Calculated properties

PET-OMAD-S (machine-learned potential) predicts that rhombohedral lanthanum oxyfluoride (LaOF) in R-3m has a lowest optical phonon frequency at Γ (imaginary shown as negative) of 111.2 cm^-1, an α_V/3 (300 K) of 12.54 ×10⁻⁶ K⁻¹, a Grüneisen coefficient at a temperature of 300 K of 1.842, an isobaric heat capacity C_p at T = 300 K of 67.11 J/(mol K) and a standard entropy at 298.15 K of 75.84 J/(mol K).

PBE gives sodium oxide (Na2O) in Fm-3m a lowest optical phonon frequency at Γ (imaginary shown as negative) of 232.6 cm^-1, an α_V/3 (300 K) of 28.65 ×10⁻⁶ K⁻¹, a Grüneisen coefficient at a temperature of 300 K of 1.544, an isobaric heat capacity C_p at T = 300 K of 70.02 J/(mol K) and a standard entropy at 298.15 K of 77.79 J/(mol K). Experiment gives it a heat capacity of 68.2 J/(mol K) (C1 type, 298 K) and a standard entropy of 75.06 J/(mol K) (298.15 K).

PBEsol predicts that half-Heusler titanium nickel tin (TiNiSn) has a lowest optical phonon frequency at Γ (imaginary shown as negative) of 225.7 cm^-1, an α_V/3 (300 K) of 8.464 ×10⁻⁶ K⁻¹, a Grüneisen coefficient at a temperature of 300 K of 1.550, an isobaric heat capacity C_p at T = 300 K of 69.81 J/(mol K) and a standard entropy at 298.15 K of 86.43 J/(mol K). As measured, TiNiSn (F-43m) has a linear thermal expansion coefficient of 10.3 10⁻⁶/K (cubic half-Heusler, 295 K, temperature-dependent powder X-ray diffraction).

PBEsol predicts that hexagonal lithium antimonide (Li3Sb) in P6₃/mmc has a lowest optical phonon frequency at Γ (imaginary shown as negative) of 54.12 cm^-1, an α_V/3 (300 K) of 17.90 ×10⁻⁶ K⁻¹, a basal-plane linear expansion coefficient α_⊥ at 300 K of 20.96 ×10⁻⁶ K⁻¹, a linear expansion coefficient α_∥c at 300 K of 11.77 ×10⁻⁶ K⁻¹, a Grüneisen coefficient at a temperature of 300 K of 0.844 and an isobaric heat capacity C_p at T = 300 K of 89.04 J/(mol K).

PBEsol gives beryllium (Be) in P6₃/mmc (at 6 GPa) a lowest optical phonon frequency at Γ (imaginary shown as negative) of 485.6 cm^-1, an α_V/3 (300 K) of 8.341 ×10⁻⁶ K⁻¹, a basal-plane linear expansion coefficient α_⊥ at 300 K of 9.212 ×10⁻⁶ K⁻¹, a linear expansion coefficient α_∥c at 300 K of 6.597 ×10⁻⁶ K⁻¹, a Grüneisen coefficient at a temperature of 300 K of 1.097 and an isobaric heat capacity C_p at T = 300 K of 14.92 J/(mol K). Experiment gives Be (P63/mmc) at ambient pressure a linear thermal expansion coefficient of 11 10⁻⁶/K (along c, 291 to 593 K, X-ray diffraction), a Grüneisen parameter of 1.16 and a heat capacity of 16.44 J/(mol K) (298.15 K, assessed calorimetry). Experiment gives Be (hexagonal, P63/mmc) at ambient pressure a linear thermal expansion coefficient of 12 10⁻⁶/K. Experiment gives Be (α, hcp, P63/mmc) at ambient pressure a linear thermal expansion coefficient of 12 10⁻⁶/K (in the basal plane, 293 K).

PET-OMAD-S (machine-learned potential) gives SrAlSiH in P3m1 a lowest optical phonon frequency at Γ (imaginary shown as negative) of 157.6 cm^-1, an α_V/3 (300 K) of 15.64 ×10⁻⁶ K⁻¹, a basal-plane linear expansion coefficient α_⊥ at 300 K of 6.051 ×10⁻⁶ K⁻¹, a linear expansion coefficient α_∥c at 300 K of 34.83 ×10⁻⁶ K⁻¹, a Grüneisen coefficient at a temperature of 300 K of 1.333 and an isobaric heat capacity C_p at T = 300 K of 74.72 J/(mol K).

PET-OMAD-S (machine-learned potential) gives NaTl-type LiZn in Fd-3m a lowest optical phonon frequency at Γ (imaginary shown as negative) of 147.9 cm^-1, an α_V/3 (300 K) of 27.46 ×10⁻⁶ K⁻¹, a Grüneisen coefficient at a temperature of 300 K of 1.465, an isobaric heat capacity C_p at T = 300 K of 45.98 J/(mol K) and a standard entropy at 298.15 K of 57.56 J/(mol K).

LDA gives strontium nitride chloride (Sr2NCl) in R-3m a lowest optical phonon frequency at Γ (imaginary shown as negative) of 113.7 cm^-1, an α_V/3 (300 K) of 14.31 ×10⁻⁶ K⁻¹, a basal-plane linear expansion coefficient α_⊥ at 300 K of 12.73 ×10⁻⁶ K⁻¹, a linear expansion coefficient α_∥c at 300 K of 17.46 ×10⁻⁶ K⁻¹, a Grüneisen coefficient at a temperature of 300 K of 1.468 and an isobaric heat capacity C_p at T = 300 K of 93.76 J/(mol K).